Calculations on Ba3CaIr2O8 (space group P-3m1) with r2SCAN yield a volume of 16.6 Å³/atom.
With r2SCAN, we obtain for ZnGa (space group P4/mmm) a volume of 15.9 Å³/atom.
Measurements on Ti (P63/mmc) find a volume of 17.66 Å³/atom (diffraction). Calculations on hcp titanium with vdW-DF3-opt2 yield a volume of 16.9 Å³/atom.
Calculations on Ca6PoSe5 (space group C2/m) with r²SCAN+rVV10 yield a volume of 27.1 Å³/atom.
With r2SCAN, we obtain for LaCoNiAs2 (space group I-4m2) (NM calculation) a volume of 17.5 Å³/atom.
With r2SCAN, we obtain for DyLuNi2Ga4 (space group Amm2) (remark: not the ground state) a volume of 16.7 Å³/atom.
As measured, ScCuO2 (R-3m) has a volume of 12.75 Å³/atom (diffraction). Calculations on 3R-ScCuO2 with r2SCAN yield a volume of 12.8 Å³/atom.
Calculations on Na2Sr3NpO6 (space group C2/m) with r²SCAN+U yield a volume of 15.6 Å³/atom.
With HSE06, we obtain for Au8Sn3 (space group C2/m) a volume of 19.5 Å³/atom.
With r2SCAN, we obtain for Ag2ZnGeTe4 (space group I-4) a volume of 30.5 Å³/atom.
With r2SCAN, we obtain for Mg4Al3 (space group P6/mmm) a volume of 19.9 Å³/atom.
Calculations on Ta3Nb5 (space group R32) with r2SCAN yield a volume of 18.5 Å³/atom.